1. copper metasilicate (CuSiO3) (Pmma, orthorhombic), -1.6% biaxial strain in the (001) plane: PBE0 (remark: not the ground state) calculated Eg 4.49 eV; vs measured: unstrained CuSiO3 (dehydrated dioptase, R-3): band gap 3.52 eV (powder, 300 K, UV-VIS reflectance)
2. MgMo4Ir5 (P4/mmm, tetragonal): HSE03 near-Fermi-level density of states (DOS, window half-width ≈ 0.2 eV) 0.442 states/eV per atom